With DFT (PBEsol), we obtain for AgCu2Pt (P2/m) a softest optical mode frequency at q = 0 (negative if unstable) of 59.78 cm-1, a dimensionless electron–phonon coupling λ_el-ph of 0.133 and an electronic MFP λ_e (T = 300 K) of 28.92 nm.

Calculations on HfS3TeZr (P3m1) (+1% biaxial strain in the (0001) plane) with rVV10 yield a softest optical mode frequency at q = 0 (negative if unstable) of 18.42 cm-1.

With r2SCAN meta-GGA, we obtain for FeMnRu4Ti2 (I4/mmm) a softest optical mode frequency at q = 0 (negative if unstable) of 137.8 cm-1.

Calculations on In2Al3As3Bi2 (Imm2) (on the lattice of In2Al3As3Sb2) with r2SCAN meta-GGA yield a softest optical mode frequency at q = 0 (negative if unstable) of 19.47 cm-1.

With r2SCAN meta-GGA, we obtain for Ni2Ti (Fd-3m) (+0.8% uniaxial strain along [001]) a softest optical mode frequency at q = 0 (negative if unstable) of -31.51 cm-1.

With HSE06 hybrid DFT, we obtain for Ga2MgO6Ti (R3) a softest optical mode frequency at q = 0 (negative if unstable) of 156.6 cm-1.

Calculations on Al3AsIn2P4 (R3m) (on the lattice of In2Ga3P4As) with DFT (PBEsol) yield a softest optical mode frequency at q = 0 (negative if unstable) of 39.27 cm-1.

With PET-OMat-S (machine-learned potential), we obtain for AgLaSb2 (P4/nmm) a softest optical mode frequency at q = 0 (negative if unstable) of 43.55 cm-1.

Calculations on N3NbTaTi (Amm2) with DFT (PBEsol) yield a softest optical mode frequency at q = 0 (negative if unstable) of 148.9 cm-1, a dimensionless electron–phonon coupling λ_el-ph of 0.280 and an electronic MFP λ_e (T = 300 K) of 5.825 nm. Measurements on N3NbTaTi (alloy, Fm-3m) find an electron–phonon coupling constant of 0.61 (by McMillan's formula, McMillan formula from Tc and calorimetric Debye temperature).

Calculations on Co2NbSi2 (I4/mmm) with HSE06 hybrid DFT yield a softest optical mode frequency at q = 0 (negative if unstable) of 151.0 cm-1.

Calculations on B2FeO6Y (R-3) with HSE06 hybrid DFT (remark: not the ground state) yield a softest optical mode frequency at q = 0 (negative if unstable) of 146.4 cm-1.

Calculations on NbSe8Sn3 (P2/m) with r2SCAN+D3(BJ) yield a softest optical mode frequency at q = 0 (negative if unstable) of -56.31 cm-1.

Calculations on Al2InSe3 (C2/m) with rVV10 yield a softest optical mode frequency at q = 0 (negative if unstable) of 46.54 cm-1.

Calculations on Cu6Pb (R-3m) with MACE-MPA-0 (machine-learned potential) yield a softest optical mode frequency at q = 0 (negative if unstable) of 43.33 cm-1.

Calculations on IIn (Cmcm) with r2SCAN meta-GGA yield a softest optical mode frequency at q = 0 (negative if unstable) of 17.93 cm-1.

With r2SCAN meta-GGA, we obtain for AlSb (P4_2/mnm) (-1% uniaxial strain along [110]) a softest optical mode frequency at q = 0 (negative if unstable) of 19.32 cm-1, a lattice thermal conductivity (κ_xx + κ_yy + κ_zz)/3 at 300 K of 19.00 W m-1 K-1, a κ_lat ⊥ c at 300 K of 16.35 W m-1 K-1, a c-axis phonon thermal conductivity κ_ph at T = 300 K of 24.30 W m-1 K-1 and an isotropic average of the lattice thermal conductivity tensor at 300 K in the absence of isotopic disorder of 19.36 W m-1 K-1. Measurements on unstrained AlSb (F-43m) find a thermal conductivity of 0.6 W/(cm K) (298 K, lattice part), a thermal conductivity of 0.57 W/(cm K) (300 K, lattice part) and a thermal conductivity of 57 W/(m K) (300 K, handbook value).

With HSE06 hybrid DFT, we obtain for In2AlGaP2Sb2 (Cm) (-2.4% biaxial strain in the (010) plane, other dimensions held) a softest optical mode frequency at q = 0 (negative if unstable) of 41.79 cm-1.

With MACE-MPA-0 (machine-learned potential), we obtain for Sc3Zr (Pm-3m) a softest optical mode frequency at q = 0 (negative if unstable) of 119.9 cm-1.

Calculations on I3Li7O2 (I4/mmm) with PET-OMat-S (machine-learned potential) yield a softest optical mode frequency at q = 0 (negative if unstable) of 41.37 cm-1, a lattice thermal conductivity (κ_xx + κ_yy + κ_zz)/3 at 300 K of 1.384 W m-1 K-1, a κ_lat ⊥ c at 300 K of 1.927 W m-1 K-1, a c-axis phonon thermal conductivity κ_ph at T = 300 K of 0.298 W m-1 K-1 and an isotropic average of the lattice thermal conductivity tensor at 300 K in the absence of isotopic disorder of 1.388 W m-1 K-1.

With r2SCAN meta-GGA, we obtain for HfIn3Ta2Ti6 (Cmmm) a softest optical mode frequency at q = 0 (negative if unstable) of 11.06 cm-1.

Calculations on NbGe2 (I4/mmm) with DFT (PBEsol) yield a softest optical mode frequency at q = 0 (negative if unstable) of 163.4 cm-1.

Calculations on Nb5Zr (Cmmm) with DFT (PBEsol) yield a softest optical mode frequency at q = 0 (negative if unstable) of 109.6 cm-1.

With r2SCAN meta-GGA, we obtain for Y2AgAuTe (P-6m2) a softest optical mode frequency at q = 0 (negative if unstable) of 46.38 cm-1.

Calculations on InGa5N5Sb (P3m1) with DFT (PBEsol) yield a softest optical mode frequency at q = 0 (negative if unstable) of 21.85 cm-1.